Laboratory data

According to lab measurements, MnTe (NiAs type (B8), P63/mmc, 4 atoms per cell) has a unit cell volume of 99 Å³.
In the laboratory, SmN (Fm-3m, Z = 4, powder X-ray diffraction) shows a unit cell volume of 129 Å³.
In the laboratory, InP (cubic, F-43m, Z = 4) shows a unit cell volume of 201 Å³.
According to lab measurements, ZnSnAs2 (I-42d, 16 atoms per cell, diffraction) has a unit cell volume of 401 Å³.
According to lab measurements, SrTiO3 (cubic perovskite, Pm-3m, 5 atoms per cell, ceramic, 300 K, powder XRD) has a unit cell volume of 59 Å³.
In the laboratory, NiS (B8 (NiAs type), P63/mmc, Z = 2) shows a unit cell volume of 54 Å³.
In the laboratory, Li3Bi (DO_3, Fm-3m, 16 atoms per cell) shows a unit cell volume of 302 Å³.
In the laboratory, C8H6N6NiZn (C2/c, 88 atoms per cell, 291 K, diffraction) shows a unit cell volume of 1230 Å³.
In the laboratory, C5H12O4 (I-4, 42 atoms per cell, 15 K, diffraction) shows a unit cell volume of 315 Å³.
In the laboratory, NbS (P63/mmc, 4 atoms per cell, diffraction) shows a unit cell volume of 62 Å³.
According to lab measurements, Zr (β, bcc, Im-3m, 2 atoms per cell, high-temperature phase, 867 C) has a unit cell volume of 47 Å³.
According to lab measurements, BaB4Sb2O12 (C2/c, 76 atoms per cell, 293 K, diffraction) has a unit cell volume of 894 Å³.
In the laboratory, Ca(BH4)2 (β, P42/m, 22 atoms per cell) shows a unit cell volume of 211 Å³.
In the laboratory, AlH3 (R-3c, hexagonal axes, Z = 6, powder) shows a unit cell volume of 202 Å³.
According to lab measurements, SrGe4O9 (P321, Z = 3, 293 K, diffraction) has a unit cell volume of 529 Å³.
In the laboratory, Er (P63/mmc, 2 atoms per cell, 293 K, selected value quoted from Arblaster) shows a unit cell volume of 61 Å³.